First-principles data

When tetragonal Al1 B2 Co5 Hf2 (space group P4/mbm) is calculated with r²SCAN, the field gradient Vzz (Hf) is -10.4 ×10²¹ V/m², the field gradient's asymmetry (Hf) is 0.07, the quadrupole coupling size (Hf) is 847 MHz, the highest NQR line (Hf) is 181 MHz, the field gradient Vzz (Al) is 0.89 ×10²¹ V/m² and the field gradient's asymmetry (Al) is 0.00.

We ran r²SCAN on hexagonal In1 Sr1 Y1 (space group P6<sub>3</sub>/mmc) and found that its shear modulus is 28 GPa and its Young's modulus is 67 GPa.

We ran HSE06 with spin-orbit coupling on orthorhombic Bi1 Hf2 Lu1 Pt3 Sn2 (space group Cmc2<sub>1</sub>) and found that its computed band gap is 0.00 eV.

When antisite Ga on the La sublattice in rhombohedral lanthanum gallium oxide is calculated with r2SCAN with HSE06 band edges, the emission width at 300 K (hole capture at charge -2) is 0.71 eV.

When orthorhombic Ag1 Al1 S4 Sb1 (space group Imma) is calculated with r²SCAN, the mean Bader basin volume (Ag) is 21.9 Å³, the mean Bader basin volume (Al) is 4.8 Å³, the mean Bader basin volume (Sb) is 18.1 Å³ and the mean Bader basin volume (S) is 25.7 Å³.

When rhombohedral pentasilver orthoperiodate (Ag<sub>5</sub>IO<sub>6</sub>) (space group R-3c) (structure from r2SCAN relaxation) is calculated with G0W0 from r2SCAN, the computed band gap is 1.20 eV. Experimentally, Ag5IO6 (R-3c) has a band gap of 1.4 eV (optical).

When CoRh2IrO8 (space group P2/m) is calculated with r2SCAN+U, the states at the Fermi level per eV per atom of its element (Co 3d) is 0.19, the states at the Fermi level per eV per atom of its element (Rh 4d) is 0.70, the states at the Fermi level per eV per atom of its element (Ir 5d) is 0.80 and the states at the Fermi level per eV per atom of its element (O 2p) is 0.30.

We ran r²SCAN on hexagonal Ir1 La1 Pt1 (space group P-6m2) and found that its electrons per atom (filled shells, Pt 5d) is 8.9 and its band centre from the Fermi level (filled shells, Pt 5d) is -3.42 eV.

We ran r²SCAN on orthorhombic Ba1 Pd2 Sr1 (space group Pmc2<sub>1</sub>) and found that its mean Bader charge (Ba) is 1.12 e, its mean Bader charge (Sr) is 1.31 e and its mean Bader charge (Pd) is -1.22 e.

We ran r2SCAN+rVV10 on Si<sub>0.74</sub>Zr<sub>0.18</sub>B<sub>0.08</sub>O<sub>1.96</sub> glass (remark: a learned potential made the glass) and found that its density is 2.637 g/cm³, its Young's modulus is 61.857 GPa, its mean coordination of the cations is 4.134, its mean bond length is 1.696 Å and its formation energy is -3.020 eV/atom.

When cubic Cs1 Li1 O4 Se1 (space group F-43m) is calculated with GGA-PBEsol, the static dielectric constant is 7.6.

We ran r2SCAN+U+rVV10 on rhombohedral C3 Cr1 O6 (space group R-3c) and found that its magnetic moment is 0.00 μB per atom.

We ran r2SCAN+U on tetragonal Cr2 O6 Ti1 (space group P4<sub>2</sub>/mnm) and found that its formation energy is -2.43 eV per atom.

When monoclinic Na1 Nb2 P1 S10 (space group C2/c) is calculated with r2SCAN+rVV10, the electron mass (along b) is 5.4 m_e, the electron mass (along c) is 20 m_e and the electron mass (along a) is 28 m_e.

When rhombohedral Ba2 F9 Fr1 Ni2 (space group R3m) is calculated with r2SCAN+U, the electrons per atom (filled shells, Ba 5p) is 6.0, the band centre from the valence band top (filled shells, Ba 5p) is -10.04 eV, the electrons per atom (filled shells, Ni 3d) is 8.2, the band centre from the valence band top (filled shells, Ni 3d) is -1.63 eV, the electrons per atom (filled shells, F 2p) is 5.8 and the band centre from the valence band top (filled shells, F 2p) is -2.42 eV.

When hexagonal Al3 Ga2 Mg3 (space group P6<sub>3</sub>/mmc) is calculated with r²SCAN, the formation energy is -0.02 eV per atom.

When cubic Hf1 W4 Zr1 (space group F-43m) is calculated with r²SCAN (remark: metallic, and in good metals electrons carry most of the heat), the electronic thermal conductivity by Wiedemann Franz at 300 K is 66 W/(m K), the bulk over shear modulus is 2.33, the longitudinal sound speed is 4.85 km/s, the transverse sound speed is 2.53 km/s, the mean sound speed is 2.83 km/s, the Debye temperature is 320 K and the minimum lattice thermal conductivity is 0.79 W/(m K).

When rhombohedral Ge1 Mg1 Mn2 O6 (space group R3) is calculated with HSE06, the magnetic moment is 0.20 μB per atom.

We ran r²SCAN on orthorhombic Ca2 Cu1 F6 (space group Cmce) and found that its hole mass (along b) is 26 m_e and its hole mass (along c) is 26 m_e.

When monoclinic Co1 F6 Li6 O1 (space group C2/m) is calculated with r2SCAN+U, the magnetic moment is 0.00 μB per atom.

When Ga in place of In at the interface of TiN(001) on InP(001) (1.43×10¹⁴ per cm²) is calculated with HSE06 (remark: the Fermi level reaches a band edge; a coarse k-mesh; an idealized interface; the same calculation in r2SCAN failed its lab check on Si and Ge), the shift of the electron barrier (doped less clean) is 0.02 eV.

When monoclinic Ag5 O4 Sb1 (space group C2/m) is calculated with r²SCAN, the absorption of a small sphere in water (400 to 700 nm) is 15 μm²/μm³ and the absorption of a small sphere in water (700 to 1350 nm) is 14 μm²/μm³.

We ran r²SCAN on cubic C1 Si7 (space group P-43m) and found that its formation energy is 0.19 eV per atom.

We ran r²SCAN on CaIrPtSi2 (space group I-4m2) and found that its field gradient Vzz (Ca) is -1.06 ×10²¹ V/m², its field gradient's asymmetry (Ca) is 0.00, its quadrupole coupling size (Ca) is 1.04 MHz, its highest NQR line (Ca) is 0.224 MHz and its field gradient Vzz (Si) is 0.85 ×10²¹ V/m².

When TaCrAl (space group Amm2) is calculated with r²SCAN, the volume is 14.7 Å³ per atom.

When brucite MDH (space group P-3m1) is calculated with r2SCAN+rVV10, the hole mass (in the ab plane) is 3.6 m_e and the hole mass (along c) is 5.0 m_e.

We ran r²SCAN on a (0001)-oriented hexagonal Au1 Lu1 Si1 surface (space group P-6m2) (top layer a half-occupied layer of Lu, then Au) and found that its tensile surface stress averaged over directions is 0.7 N/m.

We ran r²SCAN on tetragonal Ge4 Pt3 Y2 Zn1 (space group P-4m2) and found that its unscreened plasma energy of free electrons is 4.85 eV, its least unscreened plasma energy over polarisations is 4.39 eV, its lowest plasmon is 16.12 eV, its sunlight absorbed by an opaque piece is 43 %, its daylight through a 10 nm film is 31 % and its width of hyperbolic range is 0.00 eV.

When Ga4GeS7 (space group Pc) is calculated with r²SCAN, the bulk modulus is 38 GPa.

When monoclinic Ag2 Au3 Ca2 (space group C2/m) is calculated with r²SCAN, the absorption of a small sphere in water (400 to 700 nm) is 34 μm²/μm³ and the absorption of a small sphere in water (700 to 1350 nm) is 4.6 μm²/μm³.

When triclinic C<sub>4</sub>H<sub>12</sub>N<sub>10</sub>O<sub>8</sub> (space group P-1) is calculated with HSE06, the computed band gap is 2.56 eV.

When monoclinic As1 Se5 Zr4 (space group C2/m) is calculated with r²SCAN, the computed band gap is 0.00 eV.